Simulation summary

Formula, Space group, Method, Result, experiment
tetragonal LaScSb (lanthanum scandium antimonide), I4/mmm, r2SCAN+rVV10, crystal density 5.91 g/cm3; cohesive energy (E_coh) 4.79 eV/atom; density of states at the Fermi level 0.698 per eV per atom, -
tetragonal KAgFeSe2 (potassium silver iron selenide), I-4m2, r²SCAN, crystal density 4.86 g/cm3; ΔE vs. competing phases 143 meV per atom; cohesive energy (E_coh) 3.29 eV/atom, -
UMoB2, Pnma, r²SCAN, crystal density 11.43 g/cm3; cohesive energy (E_coh) 6.25 eV/atom; density of states at the Fermi level 0.681 per eV per atom, -
rhombohedral silver antimony selenide, R-3m, r²SCAN, crystal density 6.75 g/cm3; ΔE vs. competing phases 31 meV per atom; cohesive energy (E_coh) 2.83 eV/atom, density = 6.6 g/cm³ (rhombohedral)
Fe2Sb2O7, Fd-3m, r2SCAN+U, crystal density 6.02 g/cm3; ΔE vs. competing phases 122 meV per atom, -
rhombohedral intermetallic Li14In5, R-3m, GGA-PBE, crystal density 3.18 g/cm3; ΔE vs. competing phases 3 meV per atom; cohesive energy (E_coh) 2.05 eV/atom; density of states at the Fermi level 0.41 per eV per atom, -
CaPb2Cl6, I4/mmm, r2SCAN+rVV10, crystal density 4.57 g/cm3; ΔE vs. competing phases 41 meV per atom; cohesive energy (E_coh) 3.68 eV/atom, -
AcHO, R-3m, r2SCAN+rVV10, crystal density 7.71 g/cm3; ΔE vs. competing phases -45 meV per atom; cohesive energy (E_coh) 5.40 eV/atom, -
cubic intermetallic MgCoRh2, Fm-3m, GGA-PBE, crystal density 8.59 g/cm3; ΔE vs. competing phases 119 meV per atom; cohesive energy (E_coh) 4.61 eV/atom; density of states at the Fermi level 1.35 per eV per atom, -
monoclinic YPaBr8 (yttrium protactinium bromide), P2/c, r2SCAN+rVV10, crystal density 4.56 g/cm3; ΔE vs. competing phases 1 meV per atom; cohesive energy (E_coh) 4.09 eV/atom, -
cubic intermetallic Zr3Bi, Pm-3n, r²SCAN, crystal density 8.71 g/cm3; ΔE vs. competing phases 58 meV per atom; cohesive energy (E_coh) 5.10 eV/atom; density of states at the Fermi level 1.41 per eV per atom, -
hexagonal ScHSe, P-6m2, r²SCAN, crystal density 4.98 g/cm3; ΔE vs. competing phases -52 meV per atom; cohesive energy (E_coh) 4.38 eV/atom, -
tetragonal LaScAs (lanthanum scandium arsenide), I4/mmm, r2SCAN+rVV10, crystal density 5.76 g/cm3; cohesive energy (E_coh) 5.03 eV/atom, -
Cs2TaVN4, I-4, LDA, crystal density 6.14 g/cm3, -
triclinic Cr2VSiO6, P-1, r2SCAN+U, crystal density 4.57 g/cm3; ΔE vs. competing phases 89 meV per atom, -
tetragonal Cu2ZrTeI4, I4, r2SCAN+rVV10, crystal density 5.75 g/cm3; cohesive energy (E_coh) 3.33 eV/atom, -
vacancy-ordered double perovskite cesium hexachloroplatinate, -, r2SCAN+rVV10, crystal density 4.30 g/cm3; ΔE vs. competing phases -194 meV per atom; cohesive energy (E_coh) 3.32 eV/atom, density = 4.197 g/cm³
B2 ScCu, -, GGA-PBEsol, crystal density 5.425 g/cm3; avg. NN distance r_NN 2.784 Å; lattice parameter a 3.214 Å; average of the 8 shortest interatomic distances from the Cu site 2.784 Å, a = 3.256 Å (diffraction)
LuReB4, Cmmm, r²SCAN, crystal density 11.15 g/cm3; ΔE vs. competing phases 34 meV per atom; cohesive energy (E_coh) 6.69 eV/atom; density of states at the Fermi level 0.30 per eV per atom, -
CsCrCl4, C2/c, GGA-PBE, crystal density 2.68 g/cm3; ΔE vs. competing phases 34 meV per atom; cohesive energy (E_coh) 3.25 eV/atom, -
tetragonal LuCu2O4 (lutetium copper oxide), I41/a, r²SCAN, crystal density 8.26 g/cm3; ΔE vs. competing phases -66 meV per atom; cohesive energy (E_coh) 5.24 eV/atom, -
rhombohedral Lu2Al2C3 (lutetium aluminum carbide), R-3m, r2SCAN+D3, crystal density 8.09 g/cm3; ΔE vs. competing phases -62 meV per atom; density of states at the Fermi level 0.05 per eV per atom, -
rhombohedral CsAuCl2 (cesium gold chloride), R-3m, r2SCAN+rVV10, crystal density 5.02 g/cm3; ΔE vs. competing phases 89 meV per atom; cohesive energy (E_coh) 3.13 eV/atom, -
Ba2CeAg2S5, C2/m, r2SCAN+rVV10, crystal density 5.21 g/cm3; ΔE vs. competing phases -21 meV per atom; cohesive energy (E_coh) 4.75 eV/atom, -
cadmium telluride, -, GGA-PBEsol, crystal density 5.822 g/cm3; avg. NN distance r_NN 2.812 Å; lattice parameter a 6.494 Å; average of the 4 shortest interatomic distances from the Cd site 2.812 Å, "density = 5.86 g/cm³ (cubic), a = 6.481 Å (zincblende, 300 K)"
tetragonal intermetallic Fe6NiRh, I4/mmm, r²SCAN, crystal density 8.47 g/cm3; ΔE vs. competing phases 28 meV per atom; cohesive energy (E_coh) 4.85 eV/atom; density of states at the Fermi level 0.51 per eV per atom, -
orthorhombic K3Li2CuS3 (potassium lithium copper sulfide), Pmmn, r²SCAN, crystal density 2.56 g/cm3; ΔE vs. competing phases 36 meV per atom; cohesive energy (E_coh) 3.26 eV/atom, -
trigonal La2InI2 (lanthanum indium iodide), P-3m1, r2SCAN+rVV10, crystal density 5.52 g/cm3; cohesive energy (E_coh) 4.00 eV/atom; density of states at the Fermi level 0.44 per eV per atom, -
tetragonal Cs4Te2Cl3, P4/mmm, r2SCAN+rVV10, crystal density 4.37 g/cm3; ΔE vs. competing phases 42 meV per atom; cohesive energy (E_coh) 3.12 eV/atom; density of states at the Fermi level 0.07 per eV per atom, -
tetragonal FrMn2As2 (francium manganese arsenide), I4/mmm, r²SCAN, crystal density 5.83 g/cm3; ΔE vs. competing phases -44 meV per atom; density of states at the Fermi level 0.73 per eV per atom, -
hexagonal V2CS, P63/mmc, r²SCAN, crystal density 5.37 g/cm3; ΔE vs. competing phases 116 meV per atom; cohesive energy (E_coh) 5.82 eV/atom; density of states at the Fermi level 0.68 per eV per atom, -
orthorhombic intermetallic MoOs2Ir, Cmcm, GGA-PBE, crystal density 19.00 g/cm3; ΔE vs. competing phases -37 meV per atom; cohesive energy (E_coh) 7.82 eV/atom; density of states at the Fermi level 0.46 per eV per atom, -